compound & symmetry & system & functional & remark & result & measured \\
\hline
β-Al$_{1.5}$In$_{0.5}$O$_3$/β-Al$_{0.5}$In$_{0.25}$Ga$_{1.25}$O$_3$ heterostructure on a (010) β-Al$_{0.5}$Ga$_{1.5}$O$_3$ substrate & - & - & a dielectric-dependent hybrid + SOC & - & electron barrier from the first layer into the second -0.561 eV; calculated first layer's gap 6.152 eV; calculated second layer's gap 5.213 eV & - \\
tetragonal PtRhRu$_2$ & No. 99 & 99Ru Mössbauer resonance & r2SCAN & - & mean isomer shift against Ru metal -0.03 mm/s & - \\
NiWO4 & P2/c & - & Slack's formula on r2SCAN+U's elastic constants & - & lattice thermal conductivity at 300 K by Slack's formula 6.19 W/(m K) & - \\
tetragonal Fe$_4$RuZr$_5$ & No. 123 & lattice fixed to that of Ti$_5$RuFe$_4$ & PBEsol+DMFT & - & largest lasting moment of a d shell in the paramagnet 0.184 μB; largest instantaneous moment of a d shell 1.615 μB; mass enhancement of the quasiparticles 1.258 & - \\
YCo12B6 & R-3m & - & r2SCAN & - & mean Bader charge (Y) 1.86 e; mean Bader charge (Co) 0.04 e; mean Bader charge (B) -0.38 e & - \\
Li2SiO3 & Cmc21 & - & PET-MAD (a learned potential that was trained on r2SCAN), at its own relaxed structure and not DFT's & - & formation energy -2.75 eV/atom & formation enthalpy = -1648.1 kJ/mol (298 K) \\
monoclinic YOF & No. 14 & Vac$_{F}$ center & DD-RSH-CAM & further charges may be stable & transition level above valence band (+1/0) 5.76 eV; transition level below conduction band (+1/0) 2.85 eV; transition level above valence band (0/-1) 6.80 eV; transition level below conduction band (0/-1) 1.81 eV & - \\
KMgF$_3$(110)/cubic HfO$_2$(110) & - & - & r2SCAN+rVV10 & - & work of separation 1.30 J/m²; shortest distance across 1.99 Å; interface dipole 0.943 eV & - \\
monoclinic ordered GaP$_{0.6}$As$_{0.4}$ & No. 5 & ε$_{biax}$ = -3% in the (010) plane, all other strains zero & PBEsol & - & mean electron effective mass 0.30 m_e & - \\
PtAg6 & R-3m & - & r2SCAN & - & formation energy 0.02 eV/atom & - \\
Heusler SnTiNi$_2$ & - & - & PBE & - & formation energy -0.43 eV/atom & formation enthalpy = -187 kJ/mol (298 K, direct reaction calorimetry) \\
triclinic CuAs$_2$F$_{12}$ & No. 2 & T/K = 300 & r2SCAN+rVV10 & - & frequency below which heat is carried in 100 nm grains (50%) 53 cm-1; frequency below which heat is carried in 100 nm grains (90%) 315 cm-1 & - \\
Nb3V2W4 & P-3m1 & - & r2SCAN & - & states at the Fermi level per eV per atom of its element (Nb 4d) 0.67; states at the Fermi level per eV per atom of its element (V 3d) 0.96; states at the Fermi level per eV per atom of its element (W 5d) 0.60 & - \\
tetragonal AgRhCa$_2$N & No. 123 & - & r2SCAN & - & plasma energy 4.7 eV; root mean square Fermi speed 0.64 ×10⁶ m/s; coupling weighted logarithmic mean phonon energy 18 meV; coupling weighted root mean square phonon energy 37 meV; lambda times mean square phonon energy 250 meV²; phonon energy below which half of lambda lies 20 meV & - \\
Rb2GeF4Br2 & I4/mmm & +2.25% biaxial strain in the (100) plane, other dimensions held & r2SCAN & - & energy relative to the unstrained cell 2.849 meV/atom; mean in-plane stress, positive in tension 0.754 GPa & - \\
tetragonal NiFeScSi$_2$ & No. 119 & - & r2SCAN & - & field gradient Vzz (Ni) 1.04 ×10²¹ V/m²; field gradient's asymmetry (Ni) 0.54; quadrupole coupling size (Ni) 4.05 MHz; highest NQR line (Ni) 2.12 MHz; field gradient Vzz (Si) -1.61 ×10²¹ V/m²; field gradient's asymmetry (Si) 0.63 & - \\
monoclinic PdFeSbO$_5$ & No. 9 & - & r2SCAN+U+rVV10 & - & net magnetic moment 0.00 μB/atom & - \\
orthorhombic AgLaSrTe$_2$Se & No. 63 & - & r2SCAN+rVV10 and r2SCAN & - & electron Frohlich coupling 1.49; electron polaron binding 30 meV; electron polaron mass 0.91 m_e; hole Frohlich coupling 1.34; hole polaron binding 27 meV; hole polaron mass 0.73 m_e & - \\
triclinic ordered Mg$_{0.25}$Hg$_{0.75}$As$_4$ & No. 1 & temperature: 300 & Boltzmann equation in r2SCAN & - & mean lattice thermal conductivity at 300 K by the Boltzmann equation in r2SCAN 0.59 W/(m K); lattice thermal conductivity in its worst direction at 300 K by the Boltzmann equation in r2SCAN 0.48 W/(m K); ratio of the best direction's lattice thermal conductivity to the worst's at 300 K by the Boltzmann equation in r2SCAN 1.48; mean width of the phonons, as a share of their frequency, at 300 K by the Boltzmann equation in r2SCAN 2.26 %; share of the lattice thermal conductivity that is tunnelling between modes at 300 K by the Boltzmann equation in r2SCAN 16.62 % & - \\
rhombohedral CuGeAsS & No. 160 & start: HSE06 & GW (G0W0@HSE06) & - & calculated band gap 0.07 eV & - \\
LaYZn2As2O2 & P4mm & - & r2SCAN & signs depend on the cell's orientation & ions' part of the Pockels coefficient (r33) -1.40 pm/V; ions' part of the Pockels coefficient (r13) 0.62 pm/V; ions' part of the Pockels coefficient (r51) -0.27 pm/V & - \\
tetragonal ZnNa$_2$Ge$_2$Se$_6$ & No. 140 & - & r2SCAN+rVV10 & - & electrons per atom (filled shells, Zn 3d) 10; band centre from the valence band top (filled shells, Zn 3d) -6.08 eV; electrons per atom (filled shells, Ge 4s) 1.3; band centre from the valence band top (filled shells, Ge 4s) -9.22 eV; electrons per atom (filled shells, Ge 4p) 2.3; electrons per atom (filled shells, Se 4p) 4.7 & - \\
Ti4NbAl3 & P4/mmm & - & r2SCAN & metallic, and in good metals electrons carry most of the heat & bulk over shear modulus 2.73; longitudinal sound speed 6.41 km/s; transverse sound speed 3.18 km/s; mean sound speed 3.57 km/s; Debye temperature 418 K; minimum lattice thermal conductivity 1.1 W/(m K) & - \\
cubic SmN & No. 225 & - & r2SCAN & - & formation energy -1.75 eV/atom & formation enthalpy = -330 kJ/mol (rock salt) \\